DFT results

- triclinic C₁₀H₈BrNO₂ [P1̄]: r2SCAN+rVV10 shortest C–Br bond length 1.91 Å
- cubic KSrFeCmO₆ [F4̄3m]: HSE calculated band gap 0.10 eV
- orthorhombic InMg₂ [Pmmn]: r²SCAN density of states at the Fermi level 0.31 per eV per atom
- orthorhombic Sn₂Al₂SrBa₂ [Immm]: r²SCAN single-crystal elastic constant C44 15.3 GPa, single-crystal elastic constant C55 17.3 GPa, single-crystal elastic constant C66 29.1 GPa
- monoclinic IrCaO₄ [P2₁]: r²SCAN single-crystal elastic constant C46 -17.4 GPa
- monoclinic HgCuSrF₆ [C2]: r2SCAN shifted to the HSE06 gap long-wavelength index of refraction 1.54, optical permittivity ε_opt 2.37, refractive index n (λ = 589 nm) 1.55, optical birefringence (λ → ∞) 0.055, Δn(589 nm) 0.058, reciprocal dispersive power 63
- orthorhombic InBa₂AsS₅ [Cmc2₁]: r2SCAN+rVV10 calculated electronic band gap E_g in the nonpolar reference state 0.53 eV
- PdAu6Zn [I4/mmm]: r²SCAN bare intraband plasma frequency ħω_p 7.32 eV, minimum Drude plasma frequency over polarization directions 7.06 eV, LSPR quality factor −ε′/ε″ (λ = 633 nm) 0.68, solar absorptance of an opaque sample 28 %, daylight transmission at 10 nm thickness 36 %, bandwidth of hyperbolic dispersion 0.00 eV
- SrNiH6 [R-3m]: r²SCAN harmonic average of the effective mass of holes over crystal directions 0.521 m0, median optical transition energy 5.306 eV
- Y4N2Br5Cl [Cm]: SevenNet-l3i5+D3(BJ) (machine-learned potential) Voigt–Reuss–Hill shear modulus 15.67 GPa, E_VRH 39.03 GPa, max. Γ phonon freq. (computed cell) 564.2 cm⁻¹, mixing enthalpy with respect to C2/m Y₂NCl₃ and C2/m Y₂NBr₃ -3.586 meV atom⁻¹, Poisson's ratio ν_H in the Hill approximation 0.246, isotropic aggregate V_P 3.175 km s⁻¹
- tetragonal Co₃Ti [I4/mmm], (100)-oriented surface, 5.3 Å thick film: WC (remark: doubtful) N(E) within ~0.2 eV of E_F 1.405 states/eV per atom, spin polarisation in the vicinity of the Fermi level -60.55 %, largest local magnetic moment (spin contribution) 1.542 Bohr magnetons
- cubic MoLiCsO₄, mobile electrons: r2SCAN+SOC maximum PF/τ at 300 K 17 ×10¹⁰ W/(m K² s), maximum PF/τ at 600 K 26 ×10¹⁰ W/(m K² s), maximum PF/τ at 900 K 26 ×10¹⁰ W/(m K² s)
- amorphous La₂₀Al₂₀O₆₀ (at.%), Al-site Fe (Fe_Al), average over sites: HSE (remark: this method failed its lab check; a learned potential made the glass) trap level E_t − E_v (0/+) 0.86 eV, donor ionization energy (0/+) 4.41 eV, acceptor ionization energy (-/0) 3.25 eV, trap depth E_c − E_t (-/0) 2.02 eV, trap level E_t − E_v (2-/-) 4.79 eV, trap depth E_c − E_t (2-/-) 0.48 eV
- monoclinic Ga₃CuIr [C2/m]: r²SCAN single-crystal elastic constant C11 218 GPa, single-crystal elastic constant C12 95.0 GPa, single-crystal elastic constant C13 102 GPa, single-crystal elastic constant C22 208 GPa, single-crystal elastic constant C23 82.8 GPa, single-crystal elastic constant C33 212 GPa
- trigonal MoTlCsCl₆ [P312]: r2SCAN+U+rVV10 V_zz(Mo) 14.5 ×10²¹ V/m², Mo-site field-gradient asymmetry parameter 0.00, magnitude of C_Q(Mo) 7.70 MHz, highest nuclear quadrupole resonance frequency of molybdenum 2.31 MHz, V_zz(Cl) 11.5 ×10²¹ V/m², Cl-site field-gradient asymmetry parameter 0.41
- monoclinic ScY₂Te₄ [C2/m]: r2SCAN+rVV10 single-crystal elastic constant C46 8.6 GPa
- CsTlTi4V6O24 [P21]: r2SCAN+U enthalpy of formation -2.64 eV per atom
- rhombohedral GaTe [R3̄m], uniaxial ε_[112̄0] = +1.5%, ε_⊥ = 0: HSE06+D3(BJ) calculated E_g (direct) 1.078 eV, E(ε) − E(0) 1.682 meV atom⁻¹, applied uniaxial stress (σ > 0 for tension) 1.233 GPa; vs measured: GaTe (P63/mmc): smallest direct gap = 1.45 eV (film, optical transmission)
- In5Sn2Bi [Pbam]: r²SCAN cell volume per atom 29.0 A^3/atom
- monoclinic GaRh₆Fe [C2/m]: r²SCAN mean Bader basin volume V_Bader of Fe 9.9 Å3, mean Bader basin volume V_Bader of Rh 14.7 Å3, mean Bader basin volume V_Bader of Ga 10.9 Å3
- orthorhombic Al₆Ir₅ [Immm]: r²SCAN single-crystal elastic constant C44 109 GPa, single-crystal elastic constant C55 92.1 GPa, single-crystal elastic constant C66 113 GPa
- tetragonal RuCrBaP₂ [I4̄m2]: r²SCAN V_zz(Ba) -9.86 ×10²¹ V/m², Ba-site field-gradient asymmetry parameter 0.00, magnitude of C_Q(Ba) 56.3 MHz, highest nuclear quadrupole resonance frequency of barium 28.1 MHz, V_zz(Cr) 3.58 ×10²¹ V/m², Cr-site field-gradient asymmetry parameter 0.00
- YPd2In3 [Immm]: r²SCAN maximum ρλ over the transport axes 24.0 ×10⁻¹⁶ Ω m²
- trigonal TaSi₂C₃ [P3m1]: PET-OMat-S (machine-learned potential) enthalpy of formation 0.44 eV per atom